Simulation summary

crystal; symmetry; system; functional; result; experiment
Ti4MoC5; R-3m; -; DFT (r2SCAN); "free-carrier plasma energy without interband screening 3.73 eV; smallest eigenvalue of the unscreened plasma frequency tensor 3.41 eV; lowest plasmon energy ħω_pl 12.25 eV; αs (opaque sample) 48 %; visible light transmittance of a 10 nm film 28 %; hyperbolic bandwidth 0.00 eV"; -
Pd₅Sc₄Y (101); P4/mmm; d_slab = 6.5 Å; hybrid DFT (HSE06); density of states within about 0.2 eV of the Fermi energy 0.582 states/eV per atom; -
AgF₆Li₂; P2₁/c; -; DFT (r2SCAN); volume per atom 11.6 A^3/atom; -
As₄CdGe₂Mg; I4̄; -; r2SCAN+rVV10 and r2SCAN; "Frohlich constant for electrons 0.073; stabilisation energy of the electron polaron 2.2 meV; polaron-renormalized electron effective mass 0.069 m_e; Fröhlich α (holes) 0.140; h⁺ polaron binding energy 4.3 meV; effective longitudinal optical phonon frequency 31 meV"; -
Lu₅Pt₃; P6₃/mcm; -; DFT (r2SCAN); "ε″ (interband, 0.5 eV) 70; ε″ (interband, 0.75 eV) 50; ε″ (interband, 1 eV) 40; ε″ (interband, 1.25 eV) 34; ε″ (interband, 1.5 eV) 27; ε″ (interband, 2 eV) 19"; -
KMgAuTe2; Cmme; -; r2SCAN+rVV10; electron band mass 0.50 m_e; -
Ba₇F₈In₂Se₆ (100); C2/m; Se-terminated, with Se, BaIn, Ba, F, F and Se beneath, from the bulk band edges; hybrid DFT (HSE06); surface ionization energy 6.50 eV; -
titanium carbosilicide MAX phase; -; -; BLYP; "isotropic shear modulus 122 GPa; isotropic Young's modulus 294 GPa; ν_iso 0.204; elastic stiffness c11 330 GPa; elastic stiffness c12 83.6 GPa; elastic stiffness c13 87.1 GPa"; shear modulus 143.8 GPa, Young's modulus 326 GPa, Poisson's ratio 0.2
black phosphorus (P); -; substitutional nitrogen (N_P), under the most favorable growth conditions for the defect; r2SCAN+rVV10 with HSE06 band edges; "formation energy (charge 0, Fermi level at VBM) 1.73 eV; formation energy (charge -1, Fermi level at VBM) 2.67 eV; formation energy (charge -2, Fermi level at VBM) 3.33 eV"; -
TaV5Rh2; P-4m2; -; DFT (r2SCAN); "elastic modulus c11 442 GPa; elastic modulus c12 132 GPa; elastic modulus c13 127 GPa; elastic modulus c33 432 GPa; elastic modulus c44 90.2 GPa; elastic modulus c66 92.4 GPa"; -
HfPtZn₂; Cmcm; -; DFT (r2SCAN); "dNN(Zn–Zn) 2.44 Å; nearest-neighbour Pt–Zn distance 2.54 Å; nearest-neighbour Hf–Pt distance 2.75 Å"; -
Au₂In₆Sr; P4/mmm; -; DFT (r2SCAN); heat of formation -0.32 eV atom⁻¹; -